First-principles data

Hg3MgSeTe3 in P3m1
functional: DFT (r2SCAN)
formation energy: -0.40 eV/atom

AuPtTeO6 in C2/c
functional: DFT (r2SCAN)
elastic constant (C44): 29.2 GPa
elastic constant (C55): 24.1 GPa
elastic constant (C66): 67.7 GPa
elastic constant (C15): 9.3 GPa
elastic constant (C25): 0.4 GPa
elastic constant (C35): 9.3 GPa

spinel Cr2FeS4 in Fd-3m
functional: hybrid DFT (HSE06)
formation energy: -1.03 eV/atom
lab value: formation enthalpy -488.4 kJ/mol (powder, 298.15 K, solid-state galvanic cell EMF)

RbCuHfSe3 in Cmcm, temperature: 600, bands: hse06, carriers: electrons, doping: 19
functional: phonons at Γ and the response to a field (r²SCAN)
static permittivity, as AMSET was given it: 47.7
polar phonon's effective energy: 18 meV

tetragonal VLaO4
functional: DFT (r2SCAN)
mean electronic permittivity: 3.90
mean static permittivity: 11.8
mean polar phonon: 58 meV
mean phonon: 46 meV

C8H8Cl3N3O4S2 in P-1
functional: r²SCAN+rVV10
energy above hull: 288 meV/atom
cohesive energy: 4.48 eV/atom
density: 1.91 g/cm³

NbNa2FrSe4 in I-42m
functional: r²SCAN+rVV10
formation energy: -1.19 eV/atom

Mo6KN9 in P-62m
functional: DFT (r2SCAN)
magnetic moment: 0.00 μB/atom

WTa2Zr2C5 (100) surface in C2/m, d_slab = 13.8 Å
functional: DFT (r2SCAN)
surface energy: 3.29 J/m2

Zn2CdS3 in Cc
functional: DFT (r2SCAN)
elastic constant (C11): 118 GPa
elastic constant (C12): 54.1 GPa
elastic constant (C13): 44.4 GPa
elastic constant (C22): 118 GPa
elastic constant (C23): 45.2 GPa
elastic constant (C33): 122 GPa

Sc6TaO12 in R-3
functional: DFT (r2SCAN)
rms displacement at 298 K (Sc, c): 0.075 Å
rms displacement at 298 K (Sc, perpendicular to c): 0.081 Å
rms displacement at 298 K (Ta, c): 0.066 Å
rms displacement at 298 K (Ta, perpendicular to c): 0.071 Å
rms displacement at 298 K (O, c): 0.082 Å
rms displacement at 298 K (O, perpendicular to c): 0.089 Å

CuYS2 in P2_12_12_1, temp. 300 K
functional: DFT (r2SCAN)
frequency below which heat is carried (50%): 41 cm-1
frequency below which heat is carried (90%): 128 cm-1

ScTa0.1Nb0.9O4 in P2/c, randomly substituted solid solution
functional: hybrid DFT (HSE06)
computed band gap with spin-orbit coupling: 5.16 eV
computed least direct gap: 5.19 eV
computed gap bowing: 0.48 eV

FeCuCaGe2 in I-4m2
functional: PBEsol+DMFT
remark: not the ground state
largest lasting moment of a d shell in the paramagnet: 1.407 μB
largest instantaneous moment of a d shell: 2.105 μB
mass enhancement of the quasiparticles: 2.793

Al2Fe3Si3O12 in Cc
functional: r²SCAN+U shifted to the HSE06 gap
refractive index at long wavelengths: 1.80
electronic permittivity: 3.23
refractive index at 589 nm: 1.82
Abbe number: 54
onset of direct absorption at 1 per μm: 4.00 eV
computed onset above band gap: 0.09 eV
lab value: Al2Fe3Si3O12 (garnet, Ia-3d): refractive index 1.83 (at 589 nm)

Sn3AuLa2 in Fmmm
functional: DFT (r2SCAN)
mean Bader charge (La): 1.48 e
mean Bader charge (Au): -1.18 e
mean Bader charge (Sn): -0.60 e

SrSbF5 in Pbcm, at 300 K
functional: DFT (r2SCAN)
frequency below which heat is carried in 100 nm grains (50%): 48 cm-1
frequency below which heat is carried in 100 nm grains (90%): 294 cm-1

NiAl2P2S8 in C2/m
functional: r²SCAN+rVV10
magnetic moment: 0.00 μB/atom

Fe3CrB2 in Fmm2
functional: DFT (r2SCAN)
field gradient Vzz (Cr): -3.56 ×10²¹ V/m²
field gradient's asymmetry (Cr): 0.44
quadrupole coupling size (Cr): 12.9 MHz
highest NQR line (Cr): 6.66 MHz
field gradient Vzz (B): 1.08 ×10²¹ V/m²
field gradient's asymmetry (B): 0.41

Ti2TaHfN4 in Pmmm
functional: hybrid DFT (HSE06)
remark: doubtful: it includes the strain energy of another functional's geometry
formation energy: -1.58 eV/atom

Ru2LaSi2N in I4/mmm
functional: DFT (r2SCAN)
elastic constant (C11): 258 GPa
elastic constant (C12): 126 GPa
elastic constant (C13): 152 GPa
elastic constant (C33): 276 GPa
elastic constant (C44): 67.3 GPa
elastic constant (C66): 91.0 GPa

AgNi3Si6 in R-3m
functional: DFT (r2SCAN)
permittivity at 633 nm (ε1): 5.4
permittivity at 633 nm (ε2): 19

6H SiC(10-10) on Pbam PbZrO3(011)
functional: r²SCAN+rVV10
shortest distance across: 1.62 Å

Zn2Fr2Se3 in C2/m
functional: r²SCAN+rVV10
hole mass (along b): 0.50 m_e
hole mass (at 15° from the normal to the ab plane): 5.1 m_e
hole mass (at 15° from a): 36 m_e